{"compound": "t-hafnium(IV) oxide", "system": "point defect V_O (q = 0), biaxially strained by +3% in the (001) plane, cell of 24 atoms", "lab value": "undoped HfO2 (phase not stated): band gap = 5.5 eV (bulk)", "method": "HSE06@PBE", "calculated widest gap near the Fermi level [eV]": 3.389, "calculated gap between filled and empty levels [eV]": 2.142}
{"compound": "RbCaAlF6", "space_group": "F-43m", "method": "HSE06 hybrid DFT", "calculated least direct gap [eV]": 9.52}
{"compound": "Zr₂TiSnN₄Cl₄", "space_group": "Fmm2", "system": "2D form, 1 layer thick", "method": "HSE06 hybrid DFT", "calculated smallest direct gap [eV]": 2.470}
{"compound": "HfNCl", "space_group": "R-3m", "system": "sheet, 2 layers", "method": "PBE+D3(BJ)", "cleavage energy [J/m2]": 0.30}
{"compound": "HfSiC₂", "space_group": "R3m", "system": "point defect Bi_Hf, at a (0001) biaxial strain of +2.25% (ordered structure's axes), site fraction 1/7", "method": "DFT (PBE)", "remark": "doubtful", "substitution energy [eV]": 4.22}
{"compound": "LaY", "space_group": "Pmmn", "method": "r2SCAN meta-GGA", "magnetic moment [μB/atom]": 0.00}
{"compound": "Ni₇Sb₂", "space_group": "C2/m", "method": "r2SCAN meta-GGA", "density [g/cm³]": 9.81, "energy above competing phases [meV/atom]": 44, "cohesive energy [eV/atom]": 4.25, "states at Fermi level [per eV per atom]": 0.68}
{"compound": "calcium subnitride", "space_group": "R3̄m", "system": "-0.75% isotropic strain within the (0001) plane", "method": "revPBE", "lowest optical phonon at the zone centre (negative if imaginary) [cm⁻¹]": 168.6}
{"compound": "Be", "space_group": "P63/mmc", "system": "at 3 GPa", "method": "DFT-LDA", "density of states within about 0.2 eV of the Fermi level [states/eV per atom]": 0.049}
{"compound": "K2NaFeO2", "space_group": "P42/mnm", "method": "r2SCAN meta-GGA", "calculated least direct gap [eV]": 1.61}
{"compound": "PbCdI₄", "space_group": "P2/m", "system": "2D form, number of layers: 2", "method": "PBE+D3(BJ)", "cleavage energy [J/m2]": 0.21}
{"compound": "Sr2Cu3O5", "space_group": "Cmmm", "method": "r2SCAN+rVV10", "density [g/cm³]": 5.71, "energy above competing phases [meV/atom]": 6, "cohesive energy [eV/atom]": 4.80}
{"compound": "PbIBr", "space_group": "Pnma", "method": "HSEsol", "volume [Å³/atom]": 33.1}
{"compound": "wurtzite ZnTe", "space_group": "P63mc", "lab value": "ZnTe (P63mc): band gap = 2.3 eV (nanostructure, micro-photoluminescence of single nanowires at room temperature)", "method": "G₀W₀@r2SCAN", "least direct gap by G0W0 from r2SCAN [eV]": 2.55, "excess of the least direct gap over the band gap by G0W0 from r2SCAN [eV]": 0.00}
{"compound": "wurtzite boron monophosphide", "system": "+2% isotropic strain within the (0001) plane", "method": "r2SCAN+D3(BJ)", "lowest optical phonon at the zone centre (negative if imaginary) [cm⁻¹]": 221.7}
{"compound": "B2 ScCu", "space_group": "Pm-3m", "lab value": "superconducting temperature = 0.47 K (CsCl type)", "method": "isotropic Eliashberg theory in PBEsol", "superconducting temperature by isotropic Eliashberg theory [K]": 0.4}
{"compound": "Ta", "space_group": "Im-3m", "system": "-1% biaxial strain in the (001) plane", "lab value": "unstrained Ta (Im-3m): plasma energy = 7.2 eV (295 K, Drude fit), plasma energy = 6.2 eV", "method": "r2SCAN meta-GGA", "density of states within about 0.2 eV of the Fermi level [states/eV per atom]": 1.248, "mean Fermi velocity [10⁵ m/s]": 6.216, "Drude plasma energy (mean over directions) [eV]": 8.910, "Drude plasma energy (in the basal plane) [eV]": 8.990, "Drude plasma energy (along c) [eV]": 8.747, "resistivity times mean free path, ρλ (mean over directions) [10⁻¹⁶ Ω m²]": 4.313}
{"compound": "Ce₃Nd₂O₉", "space_group": "I4̄m2", "method": "r2SCAN meta-GGA", "remark": "4f moments left out", "magnetic moment [μB/atom]": 0.00}
{"compound": "RbKNb₂O₆", "space_group": "P4mm", "method": "r2SCAN meta-GGA", "volume [Å³/atom]": 13.4}
{"compound": "SrHgO₂", "space_group": "R3̄m", "method": "r2SCAN with independent particles and HSE06's gap, where absorption reaches 1 per μm", "remark": "by direct transitions alone, 0.40 eV above the indirect gap", "photon energy at which absorption reaches 1 per μm [eV]": 4.38}
{"compound": "caesium tetrabromocadmate", "space_group": "Fd3̄m", "method": "DFT (PBE)", "density [g/cm³]": 3.52, "energy above competing phases [meV/atom]": 62, "cohesive energy [eV/atom]": 2.49}
{"compound": "C₅H₁₀N₂S₂", "space_group": "C2/c", "method": "r2SCAN+D4", "formation energy [eV/atom]": -0.04}
{"compound": "HfTiCo₄Si₂", "space_group": "P4/mmm", "method": "r2SCAN meta-GGA", "magnetic moment [μB/atom]": 0.50}
{"compound": "kesterite copper cadmium germanium sulfide", "method": "r2SCAN meta-GGA", "binding energy of the lowest exciton with the ions' screening [eV]": 0.0120, "radius of the lowest exciton with the ions' screening [Å]": 53.3, "share by which the ions weaken the lowest exciton's binding [%]": 36, "phonon energy under which nine tenths of the ions' screening lies [meV]": 46}
{"compound": "Co₂GaAs(100) surface", "space_group": "P2₁", "system": "9.3 Å thick", "method": "DFT (PBE)", "mean distance to the nearest neighbour [Å]": 2.324, "distance between the film's outermost nuclei [Å]": 8.752, "shortest distance between two atoms [Å]": 2.255}
{"compound": "magnesium bromate", "space_group": "P2₁/c", "method": "r2SCAN meta-GGA", "volume [Å³/atom]": 14.7}
{"compound": "BeCu2S2", "space_group": "I4/mmm", "method": "r2SCAN meta-GGA", "density of states within about 0.2 eV of the Fermi level [states/eV per atom]": 0.242}
{"compound": "Tl₂Cu₃Pd₂PtO₈", "space_group": "Pmm2", "method": "r2SCAN+rVV10", "density [g/cm³]": 9.99, "energy above competing phases [meV/atom]": 142, "cohesive energy [eV/atom]": 4.07, "states at Fermi level [per eV per atom]": 0.32}
{"compound": "Ca2SiP4", "space_group": "I-42d", "method": "r2SCAN meta-GGA", "density [g/cm³]": 2.47, "energy above competing phases [meV/atom]": 64, "cohesive energy [eV/atom]": 4.02}
{"compound": "1T-stannic sulfide", "system": "-3% isotropic strain within the (0001) plane", "lab value": "SnS2 (berndtite, P-3m1): bulk modulus = 29 GPa (single crystal, linear P-V fit to 5 GPa, static compression)", "method": "PBE+D3(BJ)", "bulk modulus [GPa]": 42}
{"compound": "Ti₃Ru₂Al", "space_group": "P4/mmm", "method": "DFT (PBE)", "density of states within about 0.2 eV of the Fermi level [states/eV per atom]": 0.619}
{"compound": "BaCuS₂", "space_group": "P4/nmm", "method": "PBEsol with the coupling to phonons", "Sommerfeld coefficient γ [mJ/(mol K²)]": 4.91}